First-principles data

According to r2SCAN, orthorhombic ScZn₂In (Cmcm, no. 63) has an electrons per atom (filled shells, Sc 3d) of 2.3, a band centre from the Fermi level (filled shells, Sc 3d) of -1.72 eV, an electrons per atom (filled shells, Zn 3d) of 10, a band centre from the Fermi level (filled shells, Zn 3d) of -7.56 eV, an electrons per atom (filled shells, In 5s) of 1.4 and a band centre from the Fermi level (filled shells, In 5s) of -5.98 eV.

In experiments on SiO2 (amorphous), the Poisson's ratio is 0.17. In experiments on SiO2 (amorphous, fused quartz glass), the density is 2.2 g/cm³ (293 K). In experiments on SiO2 (amorphous, fused quartz), the Young's modulus is 73 GPa. In experiments on SiO2 (amorphous, fused silica), the shear modulus is 31.2 GPa (listed as c44 of the isotropic solid). In experiments on SiO2 (rutile type, P42/mnm), the bulk modulus is 313 GPa (single crystal, single-crystal XRD compression). At the r2SCAN level, orthorhombic SiO₂ (C222, no. 21) shows a shear modulus of 23.8 GPa, a Young's modulus of 51.5 GPa, a Poisson ratio of 0.08, a density of 1.91 g/cm³, a hydrostatic bulk modulus of 18.6 GPa and a universal anisotropy index of 2.3.

At the r2SCAN level, tetragonal LaHfPd₆ (P4/mmm, no. 123) shows a colour CIELAB (L*) of 81, a colour CIELAB (a*) of -3, a colour CIELAB (b*) of 0.00 and a colour CIELAB (C*) of 3.

According to r²SCAN+rVV10, hexagonal NbMnSi (P6̄2m, no. 189) has a calculated band gap of 0.00 eV.

At the r2SCAN level, sulvanite-type Cu₃VSe₄ shows a rms displacement along one axis at 298 K (Cu) of 0.117 Å, a rms displacement along one axis at 298 K (V) of 0.084 Å and a rms displacement along one axis at 298 K (Se) of 0.101 Å.

At the r²SCAN+rVV10 level, V3Se2 (I4/mmm) shows a bulk modulus of 59 GPa.

According to r2SCAN, phenakite-type Li₂SeO₄ (temp. 300 K) has a lattice thermal conductivity within one 100 nm grain (a) of 2.3 W/(m K), a lattice thermal conductivity within one 100 nm grain (b) of 2.3 W/(m K) and a lattice thermal conductivity within one 100 nm grain (c) of 3.9 W/(m K).

At the mBEEF level, trigonal AuCuBr₆ (P3̄, no. 147) (remark: doubtful: it includes the strain energy of another functional's geometry) shows an energy relative to the R-3 order of 29.87 meV/atom.

At the r²SCAN with spin–orbit coupling level, tetragonal HfTiON₂ (I4mm, no. 107) shows a r2SCAN gap with the coupling of 1.38 eV.

At the r2SCAN level, the orthorhombic MnFeCo₂P₂(010) surface (Pmc2₁, no. 26) shows a surface energy of 1.99 J/m2.

According to PET-OMat-S (machine-learned potential), Ti2WAl9 (Fmmm) has a volume of 15.5 Å³/atom.

At the AM05 level, tetragonal MnReIr₈ (P4/m, no. 83) (ferromagnetic alignment) shows a volume of 13.8 Å³/atom.

At the r2SCAN level, the monoclinic La₃AsO₃(102̄) surface (C2/m, no. 12) (outermost layer LaO₃, subsurface La, from the bulk band edges) shows a surface ionization energy of 2.78 eV.

According to r2SCAN, orthorhombic Sc₂Rh₅Sn (Pbam, no. 55) has an electrons per atom (filled shells, Sc 3d) of 1.8, a band centre from the Fermi level (filled shells, Sc 3d) of -2.40 eV, an electrons per atom (filled shells, Rh 4d) of 8.4, a band centre from the Fermi level (filled shells, Rh 4d) of -2.34 eV, an electrons per atom (filled shells, Sn 5s) of 1.3 and a band centre from the Fermi level (filled shells, Sn 5s) of -8.39 eV.

According to r2SCAN, Mn3Pd12Ge (P4/mmm) has a volume of 14.8 Å³/atom.

At the r²SCAN+rVV10 level, Cu3Au(111) on TaN-ended Ta2N(10−11) (ε-Fe2N structure) shows a work of separation of 2.49 J/m², a work of adhesion (at most twice the metal's surface energy) of 2.49 J/m², a contact angle of 58 degrees and a spacing of 1.98 Å.

According to r²SCAN+rVV10, monoclinic CeHg₃Se₂F₆ (C2/m, no. 12) has an electron density of states mass of 20 m_e, an effective density of conduction states at 300 K of 2.2e+21 per cm³, a distance to the next conduction band of 0.05 eV, a hole mass of 1.4 m_e, a hole density of states mass of 3.0 m_e and an effective density of valence states at 300 K of 1.3e+20 per cm³.

At the r2SCAN level, rhombohedral RbZr₆O₁₂ (R3̄, no. 148) shows a density of 4.82 g/cm³, an energy above competing phases of 144 meV/atom, a cohesive energy of 7.03 eV/atom and a states at Fermi level of 0.27 per eV per atom.

At the r²SCAN+U level, triclinic ZnFe(CO₃)₂ (P1̄, no. 2) (temp. 600 K) shows a median free path (heat carriers) of 5.5 nm, a median speed (heat carriers) of 3.2 km/s and a median lifetime (heat carriers) of 1.6 ps.

At the r2SCAN level, tetragonal Nb₂FeNiSn₂ (I4̄2d, no. 122) (temp. 600 K) shows a median free path (heat carriers) of 28 nm, a median speed (heat carriers) of 2.9 km/s and a median lifetime (heat carriers) of 7.8 ps.

According to SevenNet-0 (machine-learned potential), tetragonal TaRe₃ (P4/nmm, no. 129) has a lowest optical phonon at the zone centre (negative if imaginary) of 38.10 cm⁻¹.

At the TM level, rock-salt InSb shows a density of states within about 0.2 eV of the Fermi level of 0.611 states/eV per atom and a mean Fermi velocity of 9.893 10⁵ m/s.

According to r2SCAN, monoclinic BaWO₃(SeO₃) (P2₁/c, no. 14) has an elastic constant (C11) of 93.7 GPa, an elastic constant (C12) of 46.0 GPa, an elastic constant (C13) of 32.2 GPa, an elastic constant (C22) of 122 GPa, an elastic constant (C23) of 47.0 GPa and an elastic constant (C33) of 82.2 GPa.

According to r²SCAN with HSE06 band edges, v_Te in monoclinic LaCuTeS (P2₁/c, no. 14) (remark: further charges may be stable) has a zero phonon line (hole capture at charge 0) of 0.66 eV, a relaxation energy (hole capture at charge 0) of 0.36 eV, a mean phonon energy (hole capture at charge 0) of 13 meV, a lower bound on the Huang Rhys factor (hole capture at charge 0) of 27.1 and a classical barrier to nonradiative capture (hole capture at charge 0) of 0.06 eV.

According to r²SCAN+rVV10, melt-quenched amorphous Ge₂₃Se₁₀Si₅Te₆₂ (remark: a learned potential made the glass; this method failed its lab check; its conductivities tend to be low) has a Allen-Feldman thermal conductivity at 300 K of 0.121 W/(m K) and a thermal diffusivity at 300 K of 0.104 mm²/s.

At the r²SCAN+U level, rhombohedral NaBi₂MnO₆ (R3, no. 146) shows an energy above hull of 57 meV/atom, a density of 7.57 g/cm³ and a formation energy with spin-orbit coupling of -1.437 eV/atom.

At the r2SCAN level, tetragonal Hf₂FePtBi₂ (I4̄2d, no. 122) (temp. 600 K) shows a frequency below which heat is carried in 100 nm grains (50%) of 54 cm-1 and a frequency below which heat is carried in 100 nm grains (90%) of 117 cm-1.

At the r2SCAN level, tetragonal VMo₂B₂ (P4/mbm, no. 127) shows a colour CIELAB (L*) of 80, a colour CIELAB (a*) of 0.00, a colour CIELAB (b*) of 6 and a colour CIELAB (C*) of 6.

According to r2SCAN, orthorhombic CaCoAuSiGe (Imm2, no. 44) (periodic 3/3 multilayer) (remark: doubtful) has a formation energy of -0.43 eV/atom.

According to HSE06, monoclinic Na₂Pt₄SeS₅ (Cm, no. 8) has a density of 6.967 g/cm³, a mean distance to the nearest neighbour of 2.458 Å, a lattice constant a of 12.30 Å, a lattice constant b of 7.048 Å, a lattice constant c of 7.198 Å and a β of the conventional cell of 125.5 °.

At the derived from AMSET without the carriers' screening of phonons (r²SCAN's bands fitted to HSE06's, with spin-orbit coupling), and from the phonons' Boltzmann equation (r²SCAN) level, monoclinic CuCdGaS₃ (Cm, no. 8) shows a peak figure of merit with electrons at 900 K for the lattice scaled from 300 K of 0.271.

At the r²SCAN+U level, tetragonal ErCrO₄ (I4₁22, no. 98) shows an electron effective mass of 4.10 m_e.